Computed values

formula  space group  case  method  remark  result  experimental value
wolframite-type MgMoO4  -  substitutional P impurity at the Mg site (P_{Mg}), on 1 of 4 sublattice sites  HSE12  doubtful  calculated largest energy gap near the Fermi level 2.167 eV  undoped MgMoO4 (C2/m): band gap = 4.97 eV (single crystal, optical absorption edge)
orthorhombic praseodymium gallium germanide (Pr4GaGe3)  Pmm2, no. 25  -  DFT (PBEsol)  4f moments left out  total magnetic moment per atom 0.00 μ_B/atom  -
α-BaZn2As2  Pnma  -  r2SCAN shifted to the HSE06 gap  -  refractive index in the long-wavelength limit 3.46; clamped-ion dielectric permittivity ε(∞) 12.0; index of refraction at 589 nm 4.17; optical anisotropy Δn in the long-wavelength limit 0.115; optical birefringence at 589 nm 0.478; E_onset (direct absorption, α = 1/μm) 1.44 eV  -
amorphous Zn57Sn25W18 oxide  -  -  r2SCAN+rVV10  a learned potential made the glass  gravimetric density 6.233 g/cm³; Young's modulus E 89.1 GPa; average coordination number of the cations 4.85; avg. bond length 1.985 Å; formation energy per atom -1.81 eV/atom  -